DFT results

Formula	Symmetry	Case	Functional	Result	observed
K2CoP2	Cmcm, #63	double counting: fixed, kelvin: 600	PBEsol+DMFT at 600 K with a fixed double counting, paramagnetic	energy gap from paramagnetic DMFT 0.0 eV; correlation-induced mass enhancement calculated with DMFT 4.3; Sommerfeld constant per formula unit calculated within DMFT 46.6 mJ/(mol K²); maximum persistent local magnetic moment along one axis in the paramagnetic state (DMFT) 0.8 μ_B; max. local √⟨m_z²⟩ (DMFT) 1.44 μ_B	-
YFe2B2	I4/mmm, #139	double counting: fixed, kelvin: 600	PBEsol+DMFT at 600 K with a fixed double counting, paramagnetic	energy gap from paramagnetic DMFT 0.0 eV; correlation-induced mass enhancement calculated with DMFT 2.0; Sommerfeld constant per formula unit calculated within DMFT 34.0 mJ/(mol K²); maximum persistent local magnetic moment along one axis in the paramagnetic state (DMFT) 0.8 μ_B; max. local √⟨m_z²⟩ (DMFT) 1.89 μ_B	-
LuCo4B	P6/mmm	double counting: fixed, kelvin: 600	PBEsol+DMFT at 600 K with a fixed double counting, paramagnetic	energy gap from paramagnetic DMFT 0.0 eV; correlation-induced mass enhancement calculated with DMFT 2.0; Sommerfeld constant per formula unit calculated within DMFT 51.7 mJ/(mol K²); maximum persistent local magnetic moment along one axis in the paramagnetic state (DMFT) 0.9 μ_B; max. local √⟨m_z²⟩ (DMFT) 1.63 μ_B	-
CsNi2S2	I4/mmm, #139	double counting: fixed, kelvin: 600	PBEsol+DMFT at 600 K with a fixed double counting, paramagnetic	energy gap from paramagnetic DMFT 0.0 eV; correlation-induced mass enhancement calculated with DMFT 1.8; Sommerfeld constant per formula unit calculated within DMFT 26.2 mJ/(mol K²); maximum persistent local magnetic moment along one axis in the paramagnetic state (DMFT) 0.3 μ_B; max. local √⟨m_z²⟩ (DMFT) 1.08 μ_B	-
cubic GaV4S8	-	double counting: fixed, kelvin: 600	PBEsol+DMFT at 600 K with a fixed double counting, paramagnetic	energy gap from paramagnetic DMFT 0.0 eV; correlation-induced mass enhancement calculated with DMFT 2.1; Sommerfeld constant per formula unit calculated within DMFT 49.5 mJ/(mol K²); maximum persistent local magnetic moment along one axis in the paramagnetic state (DMFT) 0.8 μ_B; max. local √⟨m_z²⟩ (DMFT) 1.97 μ_B	GaV4S8 (cubic lacunar spinel, F-43m): band gap = 0.26 eV (single crystal, 300 K, infrared reflectivity)
FeAsSe	Pmn21, #31	u: 6.4, double counting: fixed, kelvin: 600	PBEsol+DMFT at 600 K with U = 6.4 eV and a fixed double counting, paramagnetic	energy gap from paramagnetic DMFT 0.0 eV; correlation-induced mass enhancement calculated with DMFT 2.2; Sommerfeld constant per formula unit calculated within DMFT 19.2 mJ/(mol K²); maximum persistent local magnetic moment along one axis in the paramagnetic state (DMFT) 0.7 μ_B; max. local √⟨m_z²⟩ (DMFT) 1.80 μ_B	FeAsSe (arsenopyrite type, P21/c): band gap = 0.6 eV (ceramic, thermal gap, from resistivity at 600-900 K, resistivity vs temperature)
Rb2CrO3	C2/c, #15	double counting: following, kelvin: 600	PBEsol+DMFT at 600 K, paramagnetic	energy gap from paramagnetic DMFT 1.2 eV; maximum persistent local magnetic moment along one axis in the paramagnetic state (DMFT) 2.0 μ_B; max. local √⟨m_z²⟩ (DMFT) 2.32 μ_B	-
Co2Rh4GaAl	R-3m	u: 6.7, double counting: fixed, kelvin: 600	PBEsol+DMFT at 600 K with U = 6.7 eV and a fixed double counting, paramagnetic	energy gap from paramagnetic DMFT 0.0 eV; maximum persistent local magnetic moment along one axis in the paramagnetic state (DMFT) 1.9 μ_B; max. local √⟨m_z²⟩ (DMFT) 2.06 μ_B	-
MnAu2	Pnma, #62	double counting: fixed, kelvin: 600	PBEsol+DMFT at 600 K with a fixed double counting, paramagnetic	energy gap from paramagnetic DMFT 0.0 eV; maximum persistent local magnetic moment along one axis in the paramagnetic state (DMFT) 3.9 μ_B; max. local √⟨m_z²⟩ (DMFT) 4.01 μ_B	-
Lu2Mn3Si5	P4/mnc, #128	double counting: fixed, kelvin: 600	PBEsol+DMFT at 600 K with a fixed double counting, paramagnetic	energy gap from paramagnetic DMFT 0.0 eV; correlation-induced mass enhancement calculated with DMFT 2.2; Sommerfeld constant per formula unit calculated within DMFT 52.8 mJ/(mol K²); maximum persistent local magnetic moment along one axis in the paramagnetic state (DMFT) 1.1 μ_B; max. local √⟨m_z²⟩ (DMFT) 2.20 μ_B	-
LuCoSn	Pnma, #62	-	PBEsol+DMFT at 600 K with a fixed double counting, paramagnetic	energy gap from paramagnetic DMFT 0.0 eV; correlation-induced mass enhancement calculated with DMFT 1.5; Sommerfeld constant per formula unit calculated within DMFT 7.9 mJ/(mol K²); max. local √⟨m_z²⟩ (DMFT) 1.46 μ_B; maximum persistent local magnetic moment along one axis in the paramagnetic state (DMFT) 0.3 μ_B	-
perovskite CdVO3	-	u: 7.0, double counting: following, kelvin: 600	PBEsol+DMFT at 600 K with U = 7 eV, paramagnetic	energy gap from paramagnetic DMFT 0.0 eV; correlation-induced mass enhancement calculated with DMFT 3.1; Sommerfeld constant per formula unit calculated within DMFT 21.0 mJ/(mol K²); maximum persistent local magnetic moment along one axis in the paramagnetic state (DMFT) 0.8 μ_B; max. local √⟨m_z²⟩ (DMFT) 1.57 μ_B	-
CoPt2Se4	Fd-3m	double counting: fixed, kelvin: 600	PBEsol+DMFT at 600 K with a fixed double counting, paramagnetic	energy gap from paramagnetic DMFT 0.0 eV; correlation-induced mass enhancement calculated with DMFT 1.8; Sommerfeld constant per formula unit calculated within DMFT 18.0 mJ/(mol K²); maximum persistent local magnetic moment along one axis in the paramagnetic state (DMFT) 0.8 μ_B; max. local √⟨m_z²⟩ (DMFT) 1.63 μ_B	-
FeCoIr2	Pmma, #51	double counting: fixed, kelvin: 600	PBEsol+DMFT at 600 K with a fixed double counting, paramagnetic	energy gap from paramagnetic DMFT 0.0 eV; correlation-induced mass enhancement calculated with DMFT 2.6; Sommerfeld constant per formula unit calculated within DMFT 35.9 mJ/(mol K²); maximum persistent local magnetic moment along one axis in the paramagnetic state (DMFT) 1.9 μ_B; max. local √⟨m_z²⟩ (DMFT) 2.45 μ_B	-
CsFe2As2	I4/mmm, #139	double counting: following, kelvin: 600	PBEsol+DMFT at 600 K, paramagnetic	energy gap from paramagnetic DMFT 0.0 eV; maximum persistent local magnetic moment along one axis in the paramagnetic state (DMFT) 2.9 μ_B; max. local √⟨m_z²⟩ (DMFT) 3.11 μ_B	CsFe2As2 (I4/mmm): band gap = 0 eV (a metal, no gap)
Ta3Mn8Al5	I4/mmm, #139	double counting: following, kelvin: 600	PBEsol+DMFT at 600 K, paramagnetic	energy gap from paramagnetic DMFT 0.0 eV; correlation-induced mass enhancement calculated with DMFT 3.5; Sommerfeld constant per formula unit calculated within DMFT 263.1 mJ/(mol K²); maximum persistent local magnetic moment along one axis in the paramagnetic state (DMFT) 1.7 μ_B; max. local √⟨m_z²⟩ (DMFT) 2.54 μ_B	-
NiCo2O6	P-31m, #162	double counting: following, kelvin: 600	PBEsol+DMFT at 600 K, paramagnetic	energy gap from paramagnetic DMFT 0.0 eV; correlation-induced mass enhancement calculated with DMFT 2.5; Sommerfeld constant per formula unit calculated within DMFT 34.8 mJ/(mol K²); maximum persistent local magnetic moment along one axis in the paramagnetic state (DMFT) 0.8 μ_B; max. local √⟨m_z²⟩ (DMFT) 1.57 μ_B	-
Ni2VSn	I4/mmm, #139	double counting: fixed, kelvin: 600	PBEsol+DMFT at 600 K with a fixed double counting, paramagnetic	energy gap from paramagnetic DMFT 0.0 eV; correlation-induced mass enhancement calculated with DMFT 2.0; Sommerfeld constant per formula unit calculated within DMFT 20.0 mJ/(mol K²); maximum persistent local magnetic moment along one axis in the paramagnetic state (DMFT) 1.2 μ_B; max. local √⟨m_z²⟩ (DMFT) 2.22 μ_B	-
TiNiH	Pmma, #51	double counting: fixed, kelvin: 600	PBEsol+DMFT at 600 K with a fixed double counting, paramagnetic	energy gap from paramagnetic DMFT 0.0 eV; correlation-induced mass enhancement calculated with DMFT 1.4; Sommerfeld constant per formula unit calculated within DMFT 13.0 mJ/(mol K²); maximum persistent local magnetic moment along one axis in the paramagnetic state (DMFT) 0.3 μ_B; max. local √⟨m_z²⟩ (DMFT) 1.66 μ_B	-
Ni3Te2	P21/m, #11	-	PBEsol+DMFT at 600 K with a fixed double counting, paramagnetic	energy gap from paramagnetic DMFT 0.0 eV; correlation-induced mass enhancement calculated with DMFT 1.5; Sommerfeld constant per formula unit calculated within DMFT 12.1 mJ/(mol K²); max. local √⟨m_z²⟩ (DMFT) 0.99 μ_B; maximum persistent local magnetic moment along one axis in the paramagnetic state (DMFT) 0.1 μ_B	-
KCo4O8	R3m, #160	double counting: fixed, kelvin: 600	PBEsol+DMFT at 600 K with a fixed double counting, paramagnetic	energy gap from paramagnetic DMFT 0.0 eV; correlation-induced mass enhancement calculated with DMFT 1.8; Sommerfeld constant per formula unit calculated within DMFT 91.8 mJ/(mol K²); maximum persistent local magnetic moment along one axis in the paramagnetic state (DMFT) 0.6 μ_B; max. local √⟨m_z²⟩ (DMFT) 1.46 μ_B	-
LaMnGe	P4/nmm, #129	double counting: fixed, kelvin: 600	PBEsol+DMFT at 600 K with a fixed double counting, paramagnetic	energy gap from paramagnetic DMFT 0.0 eV; maximum persistent local magnetic moment along one axis in the paramagnetic state (DMFT) 3.5 μ_B; max. local √⟨m_z²⟩ (DMFT) 3.67 μ_B	-
Co2ZrIn	Fm-3m, #225	double counting: fixed, kelvin: 600	PBEsol+DMFT at 600 K with a fixed double counting, paramagnetic	energy gap from paramagnetic DMFT 0.0 eV; correlation-induced mass enhancement calculated with DMFT 2.1; Sommerfeld constant per formula unit calculated within DMFT 34.5 mJ/(mol K²); maximum persistent local magnetic moment along one axis in the paramagnetic state (DMFT) 0.5 μ_B; max. local √⟨m_z²⟩ (DMFT) 1.49 μ_B	-
Co2Ni2PtBe	P4/mmm, #123	double counting: fixed, kelvin: 600	PBEsol+DMFT at 600 K with a fixed double counting, paramagnetic	energy gap from paramagnetic DMFT 0.0 eV; correlation-induced mass enhancement calculated with DMFT 2.9; Sommerfeld constant per formula unit calculated within DMFT 102.5 mJ/(mol K²); maximum persistent local magnetic moment along one axis in the paramagnetic state (DMFT) 1.3 μ_B; max. local √⟨m_z²⟩ (DMFT) 1.78 μ_B	-
Co4Ni	R-3m	double counting: fixed, kelvin: 600	PBEsol+DMFT at 600 K with a fixed double counting, paramagnetic	energy gap from paramagnetic DMFT 0.0 eV; correlation-induced mass enhancement calculated with DMFT 3.7; Sommerfeld constant per formula unit calculated within DMFT 247.0 mJ/(mol K²); maximum persistent local magnetic moment along one axis in the paramagnetic state (DMFT) 1.2 μ_B; max. local √⟨m_z²⟩ (DMFT) 1.75 μ_B	-
Co2AlSi2	P3m1, #156	double counting: fixed, kelvin: 600	PBEsol+DMFT at 600 K with a fixed double counting, paramagnetic	energy gap from paramagnetic DMFT 0.0 eV; correlation-induced mass enhancement calculated with DMFT 1.2; Sommerfeld constant per formula unit calculated within DMFT 3.8 mJ/(mol K²); maximum persistent local magnetic moment along one axis in the paramagnetic state (DMFT) 0.0 μ_B; max. local √⟨m_z²⟩ (DMFT) 1.30 μ_B	-
MgMnHg2	Fm-3m, #225	double counting: fixed, kelvin: 600	PBEsol+DMFT at 600 K with a fixed double counting, paramagnetic	energy gap from paramagnetic DMFT 0.0 eV; maximum persistent local magnetic moment along one axis in the paramagnetic state (DMFT) 3.6 μ_B; max. local √⟨m_z²⟩ (DMFT) 3.66 μ_B	-
RbCoCl3	P4/mmm, #123	double counting: following, kelvin: 600	PBEsol+DMFT at 600 K, paramagnetic	energy gap from paramagnetic DMFT 3.0 eV; maximum persistent local magnetic moment along one axis in the paramagnetic state (DMFT) 2.9 μ_B; max. local √⟨m_z²⟩ (DMFT) 2.90 μ_B	-
FeVTe	F-43m, #216	double counting: fixed, kelvin: 600	PBEsol+DMFT at 600 K with a fixed double counting, paramagnetic	energy gap from paramagnetic DMFT 0.0 eV; correlation-induced mass enhancement calculated with DMFT 1.7; Sommerfeld constant per formula unit calculated within DMFT 17.6 mJ/(mol K²); maximum persistent local magnetic moment along one axis in the paramagnetic state (DMFT) 0.9 μ_B; max. local √⟨m_z²⟩ (DMFT) 2.10 μ_B	-
BaFe2O4	Cmc21, #36	double counting: following, kelvin: 600	PBEsol+DMFT at 600 K, paramagnetic	energy gap from paramagnetic DMFT 4.1 eV; maximum persistent local magnetic moment along one axis in the paramagnetic state (DMFT) 4.6 μ_B; max. local √⟨m_z²⟩ (DMFT) 4.67 μ_B	-
ThCoNi4	R-3m, #166	double counting: fixed, kelvin: 600	PBEsol+DMFT at 600 K with a fixed double counting, paramagnetic	energy gap from paramagnetic DMFT 0.0 eV; correlation-induced mass enhancement calculated with DMFT 1.7; Sommerfeld constant per formula unit calculated within DMFT 33.4 mJ/(mol K²); maximum persistent local magnetic moment along one axis in the paramagnetic state (DMFT) 0.6 μ_B; max. local √⟨m_z²⟩ (DMFT) 1.55 μ_B	-
NiV2S4	C2/m, #12	double counting: fixed, kelvin: 600	PBEsol+DMFT at 600 K with a fixed double counting, paramagnetic	energy gap from paramagnetic DMFT 0.0 eV; correlation-induced mass enhancement calculated with DMFT 2.2; Sommerfeld constant per formula unit calculated within DMFT 43.3 mJ/(mol K²); maximum persistent local magnetic moment along one axis in the paramagnetic state (DMFT) 1.0 μ_B; max. local √⟨m_z²⟩ (DMFT) 2.07 μ_B	-